crystal	space group	system	functional	remark	result	experiment
C4H5N3O2	P21/c	-	r2SCAN+rVV10	-	per-atom electron population of the occupied N(2p) states 3.5; band center ε_2p − E_VBM of occupied N states -3.75 eV	-
Ga₂B₂N₃Sb	R3m, rhombohedral	-	rev-vdW-DF2	-	average volume per atom 12 Å^3/atom	-
ordered Sr₀.₅Ca₀.₅O₂	C2, monoclinic	-	GW (G0W0 from r2SCAN)	-	computed min. direct gap 6.85 eV; quasiparticle weight at the valence band maximum 0.78; Z factor at the conduction band edge 0.81; computed Eg (with SOC) 6.31 eV; computed minimum direct band gap with spin-orbit coupling 6.85 eV	-
HfNb(PO4)3	R3c	-	r2SCAN	-	Pugh's ratio B/G 2.35; vl 6.45 km s⁻¹; speed of sound (transverse waves) 3.36 km s⁻¹; average speed of sound 3.76 km s⁻¹; T_Debye 457 K; theoretical minimum κL 1.2 W m-1 K-1	-
NpAlNaO₅	C2/c, monoclinic	-	r2SCAN+U	-	mean Na Bader volume 9.2 Å³; mean Al Bader volume 3.6 Å³; mean Np Bader volume 13.9 Å³; mean O Bader volume 16.9 Å³	-
Al₂BaSe₄	Cccm, orthorhombic	temperature: 600 K	r2SCAN+rVV10	-	median vg of heat-carrying phonons along the κ_max direction 1.5 km s⁻¹; median relaxation time τ of the heat carriers in the direction of maximum thermal conductivity 4.2 ps	-
Mo₃LiSe₃	P-3, trigonal	-	r2SCAN+rVV10	-	enthalpy of formation -0.7 eV/atom	-
GaCu₄Y₂Si₃	P-4m2, tetragonal	-	r2SCAN	-	DOS(EF) 0.29 per eV per atom	-
Sr5Cu4	P63/mcm	-	r2SCAN	-	DOS(EF) 0.73 per eV per atom	-
Bi₂InPd₇	I4/mmm, tetragonal	-	r2SCAN	-	bulk resistivity times mean free path along the axis where the product is largest 24.1 ×10⁻¹⁶ Ω m²	-
cubic MnTlCl₃	-	-	RPBE	-	average volume per atom 28 Å^3/atom	-
Sr2Fe(CN)2	Ibam	-	r2SCAN	-	net magnetization 0.0 μB/atom	-
InNb₂Hf₂	I4/mmm, tetragonal	substitutional Ag impurity at the In site, 1 out of 5	PET-OMAD-S (machine-learned potential)	-	energy of substitution 0.3 eV	-
C₅H₁₆NO₅P	P-1, triclinic	-	r2SCAN+rVV10	-	Vzz at the P nucleus -4.04 ×10²¹ V/m²; P-site field-gradient asymmetry parameter 0.68; Vzz at the N nucleus 0.144 ×10²¹ V/m²; N-site field-gradient asymmetry parameter 0.87; N NQCC (absolute value) 0.071 MHz; highest ν_NQR(N) 0.069 MHz	-
Ta₂CaNaO₄F	P-6c2, hexagonal	-	r2SCAN	-	enthalpy of formation -2.9 eV/atom	-
GaSc₃	-	thin film exposing the (10-10) face, thickness of about 11 Å, with substitution of the outermost Sc by Ti	HSE12s	-	near-Fermi-level density of states (DOS, window half-width ≈ 0.2 eV) 0.453 states/eV per atom; spin polarization ratio near the Fermi energy -17.48 %; maximum site-projected spin moment 1.798 μ_B	-
HoIr	Pm-3m	-	revTPSS	-	enthalpy of formation -0.8 eV/atom	formation enthalpy -161 kJ/mol (298 K, high temperature calorimetry)
PuSrNa₂Se₄	P2/m, monoclinic	-	r2SCAN+rVV10	-	electron band mass 3.70 m0	-
film of Lu₃Hf on a-ZrO₂	-	-	r2SCAN with HSE06 band edges	a learned potential made the glass; doubtful	EF − Ev at the interface 4.327 eV	-
Ni₂Sc₃Y	C2/m, monoclinic	-	r2SCAN	-	unscreened free-electron (Drude) plasma energy 2.04 eV; minimum unscreened ħω_p over polarizations 1.73 eV; lowest-energy plasmon 12.66 eV; plasmonic figure of merit −ε′/ε″ at 633 nm 0.01; solar energy absorption of an opaque layer 45 %; daylight transmission at 10 nm thickness 30 %	-
Cs7RbHg4Ge4Te16	F222	-	HSEsol	-	computed bandgap energy 1.1 eV	-
Zn₃Au₅La₄	Pm, monoclinic	-	r2SCAN	-	first-neighbor distance r(Au–Zn) 2.60 Å; nearest-neighbour Au–Au distance 2.81 Å; first-neighbor distance r(La–Au) 3.15 Å; first-neighbor distance r(La–Zn) 3.19 Å	-
PtFe	R-3m, rhombohedral	-	r2SCAN	-	average volume per atom 14 Å^3/atom	PtFe (P4/mmm): volume 13.80 Å³/atom (diffraction)
Ru₃MoSi₂	P4/mmm, tetragonal	-	r2SCAN	-	stiffness coefficient c11 543 GPa; stiffness coefficient c12 139 GPa; stiffness coefficient c13 195 GPa; stiffness coefficient c33 475 GPa; stiffness coefficient c44 121 GPa; stiffness coefficient c66 124 GPa	-
Li4TaNb3O12	R3	Mg on Li's site, site 3a at 0 0 0.5, in the growth that favours it most	r2SCAN with HSE06 band edges	further charges may be stable	formation energy (charge +1, Fermi level at VBM) -3.91 eV	-
Ta₂TiSe₄S₂	P3m1, trigonal	-	r2SCAN+rVV10	-	μ_0M_s 0.088 T; degree of spin polarisation at the Fermi energy -35 %	-
Sn₄Ag₃Ca₂	Fmmm, orthorhombic	-	r2SCAN	-	DOS(EF) 0.39 per eV per atom	-
IrV₂Ti	F-43m, cubic	-	r2SCAN	-	per-atom electron population of the occupied Ti(3d) states 2.9; centre of gravity of the occupied Ti 3d states with respect to the Fermi energy -2.18 eV; per-atom electron population of the occupied V(3d) states 4.0; centre of gravity of the occupied V 3d states with respect to the Fermi energy -1.66 eV; per-atom electron population of the occupied Ir(5d) states 7.9; centre of gravity of the occupied Ir 5d states with respect to the Fermi energy -3.88 eV	-
FeGaB	P2/c	-	r2SCAN	-	enthalpy of formation -0.1 eV/atom	-
Sr₂NBr	R-3m, rhombohedral	conduction electrons	HSE06 with spin–orbit coupling	-	thermopower S with 1e+18 carriers/cm³ at 600 K -602 μV/K; thermopower S with 1e+19 carriers/cm³ at 600 K -406 μV/K; thermopower S with 1e+20 carriers/cm³ at 600 K -222 μV/K; thermopower S with 1e+21 carriers/cm³ at 600 K -78 μV/K	-
K2CdO2	Pbcn	Cd vacancy, in the growth that favours it most	r2SCAN with HSE06 band edges	-	E_form (EF at midgap) 1.84 eV	-
ZnF₂(100)/TiN(001) interface	-	-	r2SCAN+rVV10	-	interlayer distance at the interface 1.99 Å	-